Simulation summary

We ran DFT (r2SCAN) on Sc5Ta4N7 (R-3m) (no spin) and found that its density is 9.03 g/cm³, its cohesive energy is 7.06 eV/atom and its states at Fermi level is 0.191 per eV per atom.

We ran DFT (r2SCAN) on ordered Hg0.5Cd0.5S2C2N2 (I-4, No. 82) and found that its density is 3.16 g/cm³, its energy above competing phases is 306 meV/atom and its cohesive energy is 4.35 eV/atom. Experimentally, it has a density of 3.254 g/cm³ (tetragonal, X-ray density).

When SnGeSi4 (P3m1, No. 156) (+0.75% [1-100] uniaxial strain) is calculated with DFT-PBE, the volume is 23.4 Å³/atom.

We ran DFT (r2SCAN) on ScRh2B2 (P31, No. 144) and found that its density is 7.70 g/cm³, its energy above competing phases is 65 meV/atom, its cohesive energy is 6.17 eV/atom and its states at Fermi level is 0.51 per eV per atom.

We ran r2SCAN+U on Cs3Cr2Cl9 (R3m, No. 160) (remark: the magnetic order is undecided) and found that its largest atomic moment is 2.70 μB, its magnetisation is 0.00 T and its lead of parallel spins over the best other order is 0.0 meV per magnetic atom.

We ran hybrid DFT (HSE06) on Lu2MgSe4 (Fd-3m, No. 227) and found that its calculated band gap is 2.29 eV.

We ran DFT-PBEsol on ScAuO2 (P63/mmc, No. 194) (fixed ScAgO2 cell) and found that its hole mass (harmonic mean over directions) is 0.587 m_e.

When IrPS (Pca21, No. 29) is calculated with DFT-PBE, the bulk modulus is 189 GPa.

We ran DFT (r2SCAN) on C15 LaRh2 and found that its formation energy is -0.73 eV/atom.

We ran DFT (r2SCAN) on MgCuSn (F-43m, No. 216) and found that its density is 5.82 g/cm³, its energy above competing phases is -33 meV/atom, its cohesive energy is 3.14 eV/atom and its states at Fermi level is 0.33 per eV per atom.

When NaZrS2 (R-3m, No. 166) is calculated with DFT (r2SCAN), the volume is 19.9 Å³/atom.

We ran r2SCAN+rVV10 on RbPt2Sb2 (I4/mmm, No. 139) and found that its net magnetic moment is 0.00 μB/atom.

We ran hybrid DFT (HSE06) on cesium platinide (P63/mmc, No. 194) and found that its volume is 39.7 Å³/atom.

We ran DFT-PBEsol on thorium monoselenide (Pm-3m, No. 221) and found that its resistivity at 300 K of a square wire 8 nm wide is 11.8 μΩ cm.

When HgAl2S4 (I-4, No. 82) is calculated with HSEsol, the volume is 22.1 Å³/atom. As measured, HgAl2S4 (I-4) has a volume of 22.07 Å³/atom (diffraction).

We ran HSEsol on KLiGeF6 (P31c, No. 159) and found that its net magnetic moment is 0.00 μB/atom.